At the PET-OMAD-S (machine-learned potential) level, CdTe₄Zn₃ in P-43m, #215 shows an average linear CTE at 300 K of 8.203 10⁻⁶/K, a Grüneisen parameter at 300 K of 0.852, a Cp at 300 K of 194.16 J/(mol K) and an entropy at 298.15 K of 338.72 J/(mol K).
According to DFT-PBE, rock-salt CsF in Fm-3m has an average linear CTE at 300 K of 44.15 10⁻⁶/K, a Grüneisen parameter at 300 K of 1.942, a Cp at 300 K of 52.62 J/(mol K) and an entropy at 298.15 K of 97.10 J/(mol K). Experiment gives CsF (Fm-3m) a linear thermal expansion coefficient of 32 10⁻⁶/K (298 K), a Grüneisen parameter of 1.49 (NaCl structure, 298 K, thermal expansion data), a heat capacity of 51.1 J/(mol K) (298 K) and a standard entropy of 92.8 J/(mol K) (298.15 K, evaluated compilation).
At the PET-OMAD-S (machine-learned potential) level, RuRh2Al3 in P-3m1 shows an average linear CTE at 300 K of 8.706 10⁻⁶/K, a Grüneisen parameter at 300 K of 1.812, a Cp at 300 K of 134.94 J/(mol K) and an entropy at 298.15 K of 148.92 J/(mol K).
According to PET-OMAD-S (machine-learned potential), B3 OZn (at 3 GPa) has an average linear CTE at 300 K of 2.200 10⁻⁶/K, a Grüneisen parameter at 300 K of 0.360, a Cp at 300 K of 39.96 J/(mol K) and an entropy at 298.15 K of 45.42 J/(mol K). Measurements on OZn (P63mc) at ambient pressure find a linear thermal expansion coefficient of 4 10⁻⁶/K (average coefficient) and a standard entropy of 10.4 cal/(mol K) (298 K, heat capacity integration). Measurements on OZn (zincite, P63mc) at ambient pressure find a Grüneisen parameter of 0.814 (298 K) and a heat capacity of 40.25 J/(mol K) (298 K).
At the DFT-PBEsol level, B2 AlRu in Pm-3m, #221 shows an average linear CTE at 300 K of 7.833 10⁻⁶/K, a Grüneisen parameter at 300 K of 1.823, a Cp at 300 K of 45.86 J/(mol K) and an entropy at 298.15 K of 50.82 J/(mol K).
At the PET-OMAD-S (machine-learned potential) level, AsGa (at 6 GPa) shows an average linear CTE at 300 K of 3.082 10⁻⁶/K, a Grüneisen parameter at 300 K of 0.471, a Cp at 300 K of 46.04 J/(mol K) and an entropy at 298.15 K of 65.46 J/(mol K). Experiment gives AsGa (F-43m) at ambient pressure a Grüneisen parameter of 0.72 (298 K). Experiment gives AsGa (zincblende, F-43m) at ambient pressure a linear thermal expansion coefficient of 5.7 10⁻⁶/K, a heat capacity of 50.6 J/(mol K) (300 K) and a standard entropy of 64.2 J/(mol K) (298.15 K).
At the DFT-PBEsol level, C₄Hf₃Ti in Pm-3m, #221 shows an average linear CTE at 300 K of 5.772 10⁻⁶/K, a Grüneisen parameter at 300 K of 1.669, a Cp at 300 K of 150.16 J/(mol K) and an entropy at 298.15 K of 144.24 J/(mol K).
At the PET-OMAD-S (machine-learned potential) level, B2 ScPt in Pm-3m shows an average linear CTE at 300 K of 14.96 10⁻⁶/K, a Grüneisen parameter at 300 K of 2.688, a Cp at 300 K of 49.46 J/(mol K) and an entropy at 298.15 K of 85.44 J/(mol K).
According to DFT-PBEsol, B₈Hf₃Nb in P6/mmm, #191 has an average linear CTE at 300 K of 5.038 10⁻⁶/K, a Grüneisen parameter at 300 K of 1.478, a Cp at 300 K of 194.2 J/(mol K) and an entropy at 298.15 K of 164.4 J/(mol K).
At the DFT-PBE level, ClNa shows an average linear CTE at 300 K of 41.02 10⁻⁶/K, a Grüneisen parameter at 300 K of 1.701, a Cp at 300 K of 51.04 J/(mol K) and an entropy at 298.15 K of 74.14 J/(mol K). Experiment gives ClNa (Fm-3m) a linear thermal expansion coefficient of 40 10⁻⁶/K (cubic, single crystal, 298 K), a Grüneisen parameter of 1.63 (298 K, from measured expansion, compressibility, heat capacity), a heat capacity of 49 J/(mol K) (halite, single crystal, 293 K) and a standard entropy of 72.38 J/(mol K) (298 K).
At the DFT (LDA) level, B2 CsI shows an average linear CTE at 300 K of 38.07 10⁻⁶/K, a Grüneisen parameter at 300 K of 2.021, a Cp at 300 K of 53.00 J/(mol K) and an entropy at 298.15 K of 117.22 J/(mol K). In experiments on CsI (Pm-3m), the linear thermal expansion coefficient is 50 10⁻⁶/K (298 to 323 K), the Grüneisen parameter is 2.01 (CsCl structure, high-temperature limit), the heat capacity is 52.8 J/(mol K) (298 K) and the standard entropy is 123.1 J/(mol K) (B2, 298.15 K).
At the DFT-PBEsol level, NaCl-type LaP shows an average linear CTE at 300 K of 8.833 10⁻⁶/K, a Grüneisen parameter at 300 K of 1.406, a Cp at 300 K of 47.78 J/(mol K) and an entropy at 298.15 K of 67.18 J/(mol K). In experiments on it, the heat capacity is 44.36 J/(mol K) (single crystal, 300 K, relaxation calorimetry).
At the DFT-PBEsol level, PbS₂Y in P4/mmm, #123 shows an average linear CTE at 300 K of 16.04 10⁻⁶/K, a Grüneisen parameter at 300 K of 2.072, a Cp at 300 K of 99.44 J/(mol K) and an entropy at 298.15 K of 157.52 J/(mol K).
At the DFT-PBEsol level, Al4Sb3As in P-43m shows an average linear CTE at 300 K of 3.957 10⁻⁶/K, a Grüneisen parameter at 300 K of 0.502, a Cp at 300 K of 181.52 J/(mol K), an entropy at 298.15 K of 256.00 J/(mol K) and an optical birefringence (extraordinary minus ordinary) of 0.000.
At the DFT-PBEsol level, C₃NTi₄ in Pm-3m, #221 shows an average linear CTE at 300 K of 6.041 10⁻⁶/K, a Grüneisen parameter at 300 K of 1.688, a Cp at 300 K of 140.32 J/(mol K) and an entropy at 298.15 K of 101.52 J/(mol K).
At the DFT-PBEsol level, hexagonal B₂Nb shows an average linear CTE at 300 K of 5.606 10⁻⁶/K, a Grüneisen parameter at 300 K of 1.699, a Cp at 300 K of 49.44 J/(mol K) and an entropy at 298.15 K of 39.15 J/(mol K). As measured, it has a linear thermal expansion coefficient of 8 10⁻⁶/K, a heat capacity of 48 J/(mol K) (hexagonal) and a standard entropy of 37.66 J/(mol K) (298 K).